DFT results

beta-Sn (I41/amd), +2.4% biaxial strain in the (001) plane / DFT (PBEsol) (remark: without LO-TO splitting) / highest zone-center phonon 116 cm-1 [experimental value: unstrained Sn (β-Sn, I41/amd): highest zone-centre phonon 132.5 cm⁻¹ (Γ5 mode, neutron scattering)]
rhombohedral Hf6Hg4C5 (R-3m, No. 166) / DFT (r2SCAN) / density 13.46 g/cm³ / energy above competing phases 15 meV/atom / cohesive energy 5.97 eV/atom / states at Fermi level 0.27 per eV per atom
MnAuZn2 (Fm-3m) / DFT (r2SCAN) / magnetic moment 1.02 μB/atom
monoclinic LaNbO4 (C2/c, No. 15), temperature: 300 / Boltzmann equation in PET-MAD, on a structure that the potential relaxed and DFT didn't / mean lattice thermal conductivity at 300 K by the Boltzmann equation in a learned potential 3.19 W/(m K) / lattice thermal conductivity in its best direction at 300 K by the Boltzmann equation in a learned potential 3.87 W/(m K) / lattice thermal conductivity in its worst direction at 300 K by the Boltzmann equation in a learned potential 2.38 W/(m K) / ratio of the best direction's lattice thermal conductivity to the worst's at 300 K by the Boltzmann equation in a learned potential 1.63 / mean lattice thermal conductivity with one isotope of each element at 300 K by the Boltzmann equation in a learned potential 3.19 W/(m K) / mean width of the phonons, as a share of their frequency, at 300 K by the Boltzmann equation in a learned potential 3.1 %
cubic VMoSi (F-43m, No. 216) / DFT (PBE) / density of states within about 0.2 eV of the Fermi level 0.682 states/eV per atom / mean Fermi velocity 3.731 10⁵ m/s / spin polarisation near the Fermi level -1.00 % / largest spin moment on one atom 1.512 μB
monoclinic Pd3Br2Cl4 (C2/m, No. 12) / r2SCAN+rVV10 / formation energy -0.57 eV/atom
hexagonal Sr3Mg3CuHg2 (P-62m, No. 189) / a learned potential, quasi-harmonic to first order, on a structure that the potential relaxed and DFT didn't / mean linear thermal expansion at 300 K by a learned potential 26.5 10⁻⁶/K / mean Grüneisen parameter at 300 K by a learned potential 1.82 / thermal pressure coefficient at 300 K by a learned potential 2.65 MPa/K / thermal expansion along a at 300 K by a learned potential 35.5 10⁻⁶/K / thermal expansion along b at 300 K by a learned potential 35.5 10⁻⁶/K / thermal expansion along c at 300 K by a learned potential 8.5 10⁻⁶/K
In2PSb (P-4m2) / DFT (LDA) / shear modulus (Hill average) 26.55 GPa / Young's modulus (Hill average) 68.97 GPa / elastic constant C11 98.44 GPa / elastic constant C12 28.07 GPa / elastic constant C13 44.91 GPa / elastic constant C33 81.93 GPa
fluorite-type MgF2 (Fm-3m, No. 225) / DFT (PBEsol) / volume 10.0 Å³/atom [experimental value: MgF2 (P42/mnm): volume 10.87 Å³/atom (diffraction)]
Pb2SnO4 (P42/mbc) / hybrid DFT (HSE06) / computed least direct gap 3.31 eV
rhombohedral GaBAsSb (R3m, No. 160), under biaxial strain of +2.4% in the (0001) plane / DFT (PBE) / computed smallest direct gap 0.457 eV
Tl2ThCl6 (C2/c) / r2SCAN+rVV10 / volume 27.4 Å³/atom
orthorhombic CaB2C6 (Amm2, No. 38) / DFT (r2SCAN) / density 2.16 g/cm³ / energy above competing phases 49 meV/atom / cohesive energy 6.88 eV/atom
triclinic CaVOS2 (P-1, No. 2) / DFT (r2SCAN) / largest atomic moment 1.05 μB / magnetisation 0.00 T / lead of parallel spins over the best other order -13 meV per magnetic atom
Rh2GaAl (P4/mmm) / DFT (r2SCAN) / lowest plasma frequency of any direction 4.66 eV / highest plasma frequency of any direction 5.09 eV / root-mean-square Fermi velocity 6.96 10⁵ m/s / resistivity times mean free path 16.4 10⁻¹⁶ Ω m² / resistivity times mean free path, along the best axis 15.6 10⁻¹⁶ Ω m² / resistivity times mean free path, along the worst axis 18.3 10⁻¹⁶ Ω m²
Sr2AgO2Cl (R-3m), (0001) surface / r2SCAN+rVV10 (remark: may be polar) / surface energy 1.74 J/m2